First-principles data

| crystal | symmetry | system | theory | remark | result | measured |
|---|---|---|---|---|---|---|
| TiMnRuIr | F-43m | - | r2SCAN | - | sizes of spin moments (with spin-orbit coupling, Mn) 3.77 μB; sizes of spin moments (with spin-orbit coupling, Ru) 0.25 μB; sizes of spin moments (with spin-orbit coupling, Ir) 0.17 μB | - |
| NiCoO3 | P-1 | - | r²SCAN+U | - | electron mass (at 7° from b) 2.8 m_e; electron mass (at 17° from [10−1]) 5.5 m_e; electron mass (at 9° from [111]) 12 m_e | - |
| Mg2CoN2 | C2/m | - | r2SCAN | - | bulk modulus 104 GPa | - |
| C16H16Ag2F6N2O6S4 | P-1 | - | r²SCAN+rVV10 | - | bulk modulus 16 GPa | - |
| Th3Ir3O11 | Pn-3 | - | r2SCAN | - | density 11.76 g/cm³; energy above competing phases 208 meV/atom; cohesive energy 6.57 eV/atom; states at Fermi level 0.30 per eV per atom | - |
| MgSn4Te5 | I4/m | - | PBEsol | - | shear modulus (Hill average) 26.69 GPa; Young's modulus (Hill average) 67.34 GPa; elastic constant C11 111.2 GPa; elastic constant C12 25.55 GPa; elastic constant C13 7.44 GPa; elastic constant C33 120.4 GPa | - |
| L12 FeNi3 | Pm-3m | - | rVV10 | - | lattice constant a 3.560 Å | a = 3.55 Å (cP4) |
| hexagonal zirconium(II) oxide | - | - | optPBE-vdW | - | volume 13.1 Å³/atom | ZrO (Fm-3m): volume 12.33 Å³/atom (diffraction) |
| BaMg2AuGe | I4mm | - | r2SCAN | - | states at Fermi level with spin-orbit coupling 0.39 per eV per atom | - |
| (110)-oriented natrochalcite-type NaCo2Mo2O10H3 surface | - | outermost layer Na (out of NaCoH), subsurface O, from the bulk band edges | r²SCAN+U | - | surface ionization energy 5.59 eV | - |
| Mg3Pt | P6_3/mmc | - | r2SCAN | - | states at the Fermi level 0.48 per eV per atom | - |
| Cu2ZnSiTeSe3 | Cm | - | r2SCAN | - | hole mass (along b) 0.24 m_e; hole mass (at 6° from the normal to the ab plane) 0.76 m_e; hole mass (at 6° from a) 4.9 m_e | - |
| Ti6Cd2Cu | Fmmm | +1.5% axial strain in the [010] direction | LDA | - | density of states within about 0.2 eV of the Fermi level 0.855 states/eV per atom | - |
| rutile TiO2 | P42/mnm | F on O's site next to a vacancy of O | HSE06 | sensitive to the host's soft mode | net spin moment (charge +1) 2 μB; net spin moment (charge 0) 3 μB | - |
| HP-potassium triborate | C2/c | electron carriers | HSE06 with spin–orbit coupling | - | Seebeck coefficient at 600 K (doping 1e+18 per cm³) -529 μV/K; Seebeck coefficient at 600 K (doping 1e+19 per cm³) -332 μV/K; Seebeck coefficient at 600 K (doping 1e+20 per cm³) -152 μV/K | - |
| Pb2MgO3 | Pnma | - | r2SCAN | - | energy of formation -1.74 eV/atom | - |
| Y2HfNi9 | R-3m | - | r2SCAN | - | net spin moment (with spin-orbit coupling) 1.48 μB per formula unit | - |
| YCo9Al2 | P4/mbm | - | r²SCAN with spin–orbit coupling | - | orbital moments (spins along c, Al) -0.001 μB; orbital moments (spins along a, Y) -0.010 μB; orbital moments (spins along a, Al) -0.002 μB | - |
| BaPdC2O6 | R-3m | - | PBEsol | - | volume 12.7 Å³/atom | - |
| Cs2KRhF6 | Fm-3m | - | r²SCAN shifted to the HSE06 gap | - | refractive index at long wavelengths 1.56; electronic permittivity 2.43; refractive index at 589 nm 1.57; Abbe number 69; onset of direct absorption at 1 per μm 7.82 eV; calculated onset above band gap 3.18 eV | - |
| Cu4InAl | F-43m | - | r2SCAN | - | elastic constant (C11) 203 GPa; elastic constant (C12) 96.5 GPa; elastic constant (C44) 69.3 GPa | - |
| VCrAs4 | Cm | - | r2SCAN | - | quadrupole coupling size (Cr) 9.16 MHz; highest NQR line (Cr) 4.65 MHz | - |
| IrGa2 | C2/m | - | PBEsol | - | volume 15.2 Å³/atom | IrGa2 (Cmcm): volume 15.32 Å³/atom (diffraction) |
| Ti (10-11) (P6_3/mmc) on top of PtGe (001) (Pnma) | - | - | r²SCAN+rVV10 | - | work of separation 3.86 J/m²; shortest distance across 2.50 Å; contact potential -0.870 eV | - |